When Ag₂HgSiTeSe₃ (space group No. 8) is calculated with HSE06, the calculated band gap is 0.80 eV. We ran r2SCAN on Y₅CuZn₄ (space group No. 123) and found that its unscreened Drude plasma energy is 3.83 eV, its minimum principal-axis bare plasma energy ħω_p,min is 3.44 eV, its first (lowest) plasmon energy is 12.61 eV, its solar absorptance αs (opaque) is 47 %, its visible transmittance T_vis at a film thickness of 10 nm is 30 % and its spectral width of the hyperbolic regime is 0.00 eV. Experiment gives Ag3PO4 (P-43n) a volume of 13.68 Å³/atom (diffraction). When Ag3PO4 (space group C2/c) is calculated with r2SCAN, the V/N is 13.8 A^3/atom. When FeAu₅Ag₂ (space group No. 139) is calculated with WC, the total magnetic moment per atom is 0.41 μB/atom. We ran r2SCAN on Sc₃ZrAu₄ (space group No. 166) and found that its 3d-projected local density of states at the Fermi level per eV per scandium atom is 1.05, its 4d-projected local density of states at the Fermi level per eV per zirconium atom is 1.88 and its 5d-projected local density of states at the Fermi level per eV per gold atom is 0.12. We ran r2SCAN on Sc₄AuC₃ (space group No. 194) and found that its absorption cross section per unit volume of a small sphere in water from 400 to 700 nm is 21 μm²/μm³ and its absorption cross section per unit volume of a small sphere in water from 700 to 1350 nm is 3.6 μm²/μm³. We ran r2SCAN on FeNi₃ (space group No. 139) and found that its mean interband ε″ (800–2500 nm) is 28. When Sr₅Bi₃N (space group No. 140) is calculated with r2SCAN+rVV10, the calculated smallest valence-to-conduction band separation at the same k-point is 0.85 eV and the calculated band gap with SOC is 0.66 eV.